First-principles data

r²SCAN+rVV10 run on Cr2NiS2Cl4 in No. 2 (remark: the magnetic order is undecided) finished: maximum local moment m_max = 2.72 μB, saturation magnetisation μ_0M_s = 0.26 T, E(lowest non-FM order) − E(FM) = -42.5 meV per magnetic atom
r²SCAN+U run on V2Rb7Cl11 in No. 12 finished: maximum local moment m_max = 2.39 μB, saturation magnetisation μ_0M_s = 0.00 T, E(lowest non-FM order) − E(FM) = -172 meV per magnetic atom
DFT-r2SCAN run on MnTcP in No. 62 finished: maximum local moment m_max = 3.75 μB, saturation magnetisation μ_0M_s = 0.00 T, abs(P(EF)) = 0.0 %, E(lowest non-FM order) − E(FM) = -104.1 meV per magnetic atom
DFT-r2SCAN run on CoFeMnAs in No. 216 finished: maximum local moment m_max = 3.11 μB, saturation magnetisation μ_0M_s = 1.27 T, abs(P(EF)) = 99 %, E(lowest non-FM order) − E(FM) = 105 meV per magnetic atom
DFT-r2SCAN run on RhNiCa2O6 in No. 14 (remark: the magnetic order is undecided) finished: maximum local moment m_max = 0.58 μB, saturation magnetisation μ_0M_s = 0.11 T, abs(P(EF)) = 100 %, E(lowest non-FM order) − E(FM) = -95 meV per magnetic atom
r²SCAN+U run on FeLaKO4 in No. 129 finished: maximum local moment m_max = 3.08 μB, saturation magnetisation μ_0M_s = 0.00 T, E(lowest non-FM order) − E(FM) = -6.7 meV per magnetic atom
DFT-HSE06 run on layered lithium chromite in No. 166 finished: maximum local moment m_max = 2.43 μB, saturation magnetisation μ_0M_s = 0.00 T, E(lowest non-FM order) − E(FM) = -49 meV per magnetic atom; vs observed: ordered moment 2.68 μB (for Cr, give or take 0.13)
DFT-r2SCAN run on VMgRb2Cl6 in No. 51 finished: maximum local moment m_max = 2.40 μB, saturation magnetisation μ_0M_s = 0.00 T, E(lowest non-FM order) − E(FM) = -143 meV per magnetic atom
r²SCAN+U run on Fe3Na7O10 in No. 5 (remark: the magnetic order is undecided) finished: maximum local moment m_max = 3.27 μB, saturation magnetisation μ_0M_s = 0.00 T, E(lowest non-FM order) − E(FM) = -29 meV per magnetic atom
DFT-r2SCAN run on NiCoSi in No. 189 finished: maximum local moment m_max = 1.16 μB, saturation magnetisation μ_0M_s = 0.12 T, abs(P(EF)) = 21 %, E(lowest non-FM order) − E(FM) = -36.9 meV per magnetic atom
DFT-r2SCAN run on IrSc2O6 in No. 136 finished: maximum local moment m_max = 1.10 μB, saturation magnetisation μ_0M_s = 0.00 T, E(lowest non-FM order) − E(FM) = -67 meV per magnetic atom
DFT-r2SCAN run on R-phase titanium nickelide in No. 147 (remark: the magnetic order is undecided) finished: maximum local moment m_max = 0.34 μB, saturation magnetisation μ_0M_s = 0.00 T, abs(P(EF)) = 0.0 %, E(lowest non-FM order) − E(FM) = -3 meV per magnetic atom
r²SCAN+U run on FeNa2F6 in No. 136 (remark: the magnetic order is undecided) finished: maximum local moment m_max = 3.29 μB, saturation magnetisation μ_0M_s = 0.39 T, E(lowest non-FM order) − E(FM) = 0.0 meV per magnetic atom
r²SCAN+U+rVV10 run on MoLiRb2Cl6 in No. 164 finished: maximum local moment m_max = 2.12 μB, saturation magnetisation μ_0M_s = 0.00 T, E(lowest non-FM order) − E(FM) = -3 meV per magnetic atom
r²SCAN+U run on elpasolite NiNaK2F6 finished: maximum local moment m_max = 2.23 μB, saturation magnetisation μ_0M_s = 0.25 T
r²SCAN+rVV10 run on ReO2F2 in P4/mmm (remark: the magnetic order is undecided) finished: maximum local moment m_max = 0.31 μB, saturation magnetisation μ_0M_s = 0.09 T, abs(P(EF)) = 70 %, E(lowest non-FM order) − E(FM) = 0.0 meV per magnetic atom
r²SCAN+rVV10 run on TcAu2Cl6 in No. 2 finished: maximum local moment m_max = 1.91 μB, saturation magnetisation μ_0M_s = 0.00 T, E(lowest non-FM order) − E(FM) = -18 meV per magnetic atom
r²SCAN+rVV10 run on WAgO2I2 in No. 119 (remark: the magnetic order is undecided) finished: maximum local moment m_max = 0.38 μB, saturation magnetisation μ_0M_s = 0.00 T, abs(P(EF)) = 0.0 %, E(lowest non-FM order) − E(FM) = -2 meV per magnetic atom
DFT-r2SCAN run on BeCoLaSi2 in No. 119 finished: maximum local moment m_max = 1.17 μB, saturation magnetisation μ_0M_s = 0.00 T, abs(P(EF)) = 0.0 %, E(lowest non-FM order) − E(FM) = -42.9 meV per magnetic atom
DFT-r2SCAN run on LiCr2F6 in P42nm finished: maximum local moment m_max = 3.04 μB, saturation magnetisation μ_0M_s = 0.81 T, E(lowest non-FM order) − E(FM) = 5 meV per magnetic atom
DFT-r2SCAN run on IrNiFe2 in No. 123 (remark: the magnetic order is undecided) finished: maximum local moment m_max = 3.23 μB, saturation magnetisation μ_0M_s = 1.82 T, abs(P(EF)) = 51 %, E(lowest non-FM order) − E(FM) = 4 meV per magnetic atom
r²SCAN+U run on LiNiF4 in C2/m finished: maximum local moment m_max = 0.94 μB, saturation magnetisation μ_0M_s = 0.00 T, E(lowest non-FM order) − E(FM) = -4 meV per magnetic atom
DFT-r2SCAN run on KMn2CuAs2 in I4/mmm finished: maximum local moment m_max = 4.04 μB, saturation magnetisation μ_0M_s = 0.00 T, E(lowest non-FM order) − E(FM) = -392 meV per magnetic atom
r²SCAN+rVV10 run on PtIrMnTi in No. 216 finished: maximum local moment m_max = 4.01 μB, saturation magnetisation μ_0M_s = 1.00 T, abs(P(EF)) = 15 %, E(lowest non-FM order) − E(FM) = 15.2 meV per magnetic atom